Formula & Symmetry & Case & Functional & Remark & Result & measured \\
\hline
Sr5Sb2O2 & Ima2 & - & DFT-HSE06 & - & optical birefringence at a wavelength of 193 nm based on the HSE06 electronic structure 0.269; HSE06 refractive index at 193 nm 1.35 & - \\
ReBr2Cl2 & Fdd2 & - & r²SCAN+rVV10 & - & largest atomic magnetic moment 1.57 μB; magnetic polarization J 0.00 T; energy by which FM order is favored over the best competing order -101 meV per magnetic atom & - \\
MgGa2SiAs4 & I-42m & V on Mg's site, in the growth that favours it most & r²SCAN with HSE06 band edges & further charges may be stable & defect formation energy at the valence band maximum (q = +2) 0.90 eV; defect formation energy at the valence band maximum (q = +1) 0.44 eV; defect formation energy at the valence band maximum (q = 0) 1.31 eV; defect formation energy at the valence band maximum (q = -1) 3.13 eV; defect formation energy at the valence band maximum (q = -2) 5.36 eV & - \\
Ag1 Fe2 Pt3 & P4/mmm, #123 & - & DFT-r2SCAN & - & magnetic polarization J 0.99 T; spin polarisation P(E_F) -56 % & - \\
Cs2SbHCl6 & Cm & - & r²SCAN+rVV10 & - & hole effective mass at 2° from the c axis 0.82 m_0; effective hole mass along a direction tilted 2° from the normal to the b–c plane 2.0 m_0; hole effective mass along the b axis 9.4 m_0 & - \\
Tl4La3PuS8 & R-3m & - & r²SCAN+rVV10 & - & minimum Pu–S interatomic distance 2.82 Å; minimum La–S interatomic distance 2.88 Å; minimum Tl–S interatomic distance 3.24 Å & - \\
vanadium pentoxide (V2O5) & Cc, #9 & nitrogen incorporated on the oxygen sublattice, Wyckoff position 4a at (0.33, 0.5, 0.32), chemical potentials most favourable to the defect & r²SCAN with HSE06 band edges & further charges may be stable & defect formation energy at the valence band maximum (q = +1) 2.27 eV; defect formation energy at the valence band maximum (q = 0) 4.58 eV; defect formation energy at the valence band maximum (q = -1) 6.14 eV & - \\
Mg1 O5 Sr1 U1 & C2/c, #15 & - & DFT-r2SCAN & - & effective hole mass along a direction tilted 11° from the normal to the b–c plane 1.2 m_0; hole effective mass along the b axis 2.4 m_0; hole effective mass at 11° from the c axis 8.4 m_0 & - \\
Ag2 Mg1 Sr1 & R-3m, #166 & - & DFT-r2SCAN & without LO-TO splitting & highest phonon wavenumber at q = 0 (without LO–TO splitting) 246 1/cm & - \\
aluminum niobate (AlNbO4) & C2/m, #12 & hole carriers & HSE06 with spin–orbit coupling & The holes are so heavy that they may hop rather than move in bands, which the calculation assumes & maximum PF/τ at 300 K 5.4 ×10¹⁰ W/(m K² s); maximum PF/τ at 600 K 5.5 ×10¹⁰ W/(m K² s); maximum PF/τ at 900 K 5.0 ×10¹⁰ W/(m K² s) & - \\
Ba1 Er2 Ni1 O5 & Immm, #71 & temperature: 300 K & r²SCAN+U & - & median MFP of heat-carrying phonons 11 nm; median v_g of heat-carrying phonons 2.7 km/s; thermal-conductivity-weighted median phonon lifetime 4.5 ps & - \\
Al1 Ba2 Pd2 & C2/c, #15 & - & DFT-r2SCAN & - & V/N 27.2 Å3/atom & - \\
ordered Zn2Ga0.5Al2.5 & C2/m, #12 & - & DFT-r2SCAN & - & small-sphere absorption in water over the 400–700 nm range 2.4 μm²/μm³; small-sphere absorption in water over the 700–1350 nm range 0.64 μm²/μm³ & - \\
B5P3Sb2 & R3m & - & DFT-r2SCAN & - & wavenumber of the lowest-lying optical phonon at the Brillouin zone centre (negative if imaginary) 83.56 1/cm & - \\
Hf1 Pt1 S1 Se5 Sn1 & P1, #1 & - & vdW-DF-cx & doubtful: it includes the strain energy of another functional's geometry & heat of formation -0.66 eV atom⁻¹ & - \\
scandium(III) sulfide (Sc2S3) & R-3, #148 & - & DFT-r2SCAN & - & density ρ 2.84 g/cc; energy above the convex hull of competing phases 22 meV per atom; E_coh per atom 5.54 eV atom⁻¹ & Sc2S3 (Fddd): cohesive energy = 5.71 eV per atom (heats of formation); Sc2S3 (orthorhombic, Fddd): density = 2.91 g/cm³ (298 K) \\
matlockite-type BaClF & P4/nmm & - & r²SCAN0 & - & V/N 23.2 Å3/atom & volume = 23.25 Å³/atom (diffraction) \\
Be1 Ti1 & Pm-3m, #221 & hole carriers & HSE06 with spin–orbit coupling & - & 600 K Seebeck coefficient when doped to 1e+18 carriers per cubic centimeter 38 μV/K; 600 K Seebeck coefficient when doped to 1e+19 carriers per cubic centimeter 38 μV/K; 600 K Seebeck coefficient when doped to 1e+20 carriers per cubic centimeter 38 μV/K; 600 K Seebeck coefficient when doped to 1e+21 carriers per cubic centimeter 35 μV/K & - \\
Na4 O5 Os1 & I4, #79 & - & DFT-r2SCAN & - & conduction-band effective mass parallel to the ab plane 3.8 m_0; electron mass parallel to the c-axis 16 m_0 & - \\
Co25Ni4 & I-43m & - & r²SCAN, for the best-conducting or the mean polarisation & - & lowest plasmon energy for the most conductive or the average polarisation 6.44 eV & - \\
Co1 Mn1 Si1 & P-62m, #189 & - & DFT-r2SCAN & - & unscreened free-electron (Drude) plasma energy 3.35 eV; lowest bare plasma energy over all polarisations 3.26 eV; lowest plasmon frequency 20.78 eV; fraction of incident sunlight absorbed by an opaque specimen 46 %; light transmittance τ_v of a 10 nm layer 15 %; hyperbolic window width 0.00 eV & - \\
Cu1 Ir3 & Cmmm, #65 & under uniaxial strain of -1.2% in the [100] direction & DFT-HSE06 & - & wavenumber of the lowest-lying optical phonon at the Brillouin zone centre (negative if imaginary) 50.48 1/cm & - \\
MgIn2SnN4 & I-42m & - & HSE12 & - & wavenumber of the lowest-lying optical phonon at the Brillouin zone centre (negative if imaginary) 144.0 1/cm & - \\
B1 Pd3 & Pnma, #62 & S in dilute solid solution & DFT-r2SCAN & it replaces B; with a chemical potential of -0.56 eV for the replaced atom & ΔH_sol (elemental solute reference) -0.18 eV & - \\